Computed values

crystal  symmetry  case  measured  theory  remark  result
YCaH4  P4/mmm, #123  -  -  r2SCAN  -  ΔEf -0.7 eV per atom
TlGeBr2Cl  Cm, #8  -  -  PBE0  -  ΔEf -0.8 eV per atom
gamma-MoC  P-6m2  -  -  WC  -  average DOS within approximately ±0.2 eV of the Fermi level 0.208 states/eV per atom; Fermi-surface average of vF 5.769 10⁵ m/s; free-carrier plasma energy averaged over all directions 4.282 eV; intraband plasma frequency ωp (E ∥ ab) 4.442 eV; intraband plasma frequency ωp (E ∥ c) 3.944 eV; mean ρ0 × λ over crystal directions 16.17 10⁻¹⁶ Ω m²
rock-salt CaS  -  -0.75% (001) biaxial strain  -  LDA  -  reciprocal of the direction-averaged inverse hole effective mass 0.447 m_0; elastic strain energy 1.319 meV per atom; half-trace of the in-plane stress tensor (compression negative) -1.345 GPa
KSnAs  R3m  -  -  HSE06+D3  -  ΔEf -0.5 eV per atom
Cu2O  Pn-3m, #224  +1.5% (001) biaxial strain  -  PBEsol  -  lowest zone-center optical phonon frequency (negative if imaginary) 64.18 cm^-1
CaSiB2O6  P1, #1  -  -  HSE06  -  ΔEf -2.8 eV per atom
CoSbS  P2_13, #198  gap: own, wavelength: 589, thickness: 500  -  r2SCAN with independent particles and r2SCAN's gap, where absorption reaches 1 per μm  by direct transitions alone, 0.20 eV above the indirect gap  photon energy at α = 1 × 10⁴ cm⁻¹ 1.01 eV
GaCuGeS4  I-4, #82  -  -  HSEsol  -  ΔEf -0.6 eV per atom
BiAlBr6  P-1  -  -  r2SCAN+rVV10  -  ν_NQR of the highest-frequency ²⁰⁹Bi line 75.9 MHz
YNi2  Fd-3m  -  -  r2SCAN  -  total EPC strength λ 0.157; electron mean free path at 300 K 10.20 nm
TlLi3O2  P2_1/m, #11  -  -  r2SCANh  -  net magnetization 0.0 Bohr magnetons per atom
InNaSe2  R-3m, #166  -2.4% (0001) biaxial strain  unstrained InNaSe2 (R-3m): volume = 23.79 Å³/atom (diffraction)  SevenNet-l3i5 (machine-learned potential)  -  volume 24 Å^3/atom
As2Te12Cl4  C2  -  -  r2SCAN+D4  -  crystallographic density Dx 4.85 g cm⁻³; formation energy with respect to competing phases 35 meV per atom
ZrTiGe  R3m  -  -  SCAN  doubtful: it includes the strain energy of another functional's geometry  ΔEf -0.3 eV per atom
Fe4YBaO7  P1, #1  -  -  r2SCAN+U  -  ΔEf -2.2 eV per atom
NaCl-type NaBr  -  -  volume = 26.65 Å³/atom (305 K, diffraction)  PBEsol  -  volume 26 Å^3/atom
ordered In0.5Ga0.5Se  R3m, #160  atomically thin sheet, N = 2 layers  -  LDA  -  cleavage energy Ecl 0.2 J/m2
ZrH2Si2O5  C2, #5  -  -  r2SCAN+D4  -  lowest Γ-point optical vibrational wavenumber 60 cm^-1; highest zone-centre phonon wavenumber with the longitudinal-optical (LO) correction 2249 cm^-1
rock-salt ScS  Fm-3m, #225  -  -  SCAN  -  average DOS within approximately ±0.4 eV of the Fermi level 0.468 states/eV per atom
Fe2SiO4F  C2/c, #15  -  -  r2SCAN+U  -  crystallographic density Dx 3.92 g cm⁻³; formation energy with respect to competing phases 56 meV per atom
Cs6Tl4Ca5Cl20  Imm2  -  -  r2SCAN+rVV10  -  volume 32 Å^3/atom
NaGeN  P63mc  -  -  a calculation of effective masses (r2SCAN on HSE06's structure, without spin-orbit coupling)  -  minimum eigenvalue of the hole effective-mass tensor 0.54 m_0; hole effective mass in the heaviest direction 2.96 m_0; energy separation to the next band at the valence band maximum 0.99 eV; smallest splitting between the lowest and next conduction bands near the conduction band minimum 1.49 eV; smallest energy separation to the next band among states near the valence band maximum 0.54 eV
ordered Mg0.75Zn0.25O  Pm-3m, #221  -3% (001) biaxial strain  -  r2SCAN  -  CBM effective mass 0.31 m_0